Formula	Symmetry	System	Functional	Atomic volume [Å³/atom]	observed
Nb$_{2}$MoO$_{8}$	Cmm2, orthorhombic	[010] axis strained uniaxially by -1.2%	DFT (r2SCAN)	13.9	-
Ta5N6	P63/mcm	-	DFT (r2SCAN)	11.0	volume 10.92 Å³/atom (diffraction)
Ag2GeS3	Cmc21	-	hybrid DFT (HSE06)	22.7	volume 22.06 Å³/atom (diffraction)
SrAg$_{2}$InS$_{4}$	I-42m, tetragonal	-	DFT (r2SCAN)	23.0	-
CdZn$_{2}$OTe$_{2}$	Imm2, orthorhombic	-	DFT (PBEsol)	22.9	-
Y$_{2}$Pt$_{2}$Te	P-6m2, hexagonal	-	DFT (PBEsol)	24.9	-
Sr$_{4}$HfO$_{6}$	R-3c, rhombohedral	-	DFT (r2SCAN)	15.7	-
SrCaHf$_{2}$O$_{6}$	Pmc2$_{1}$, orthorhombic	-	DFT (PBEsol)	13.0	-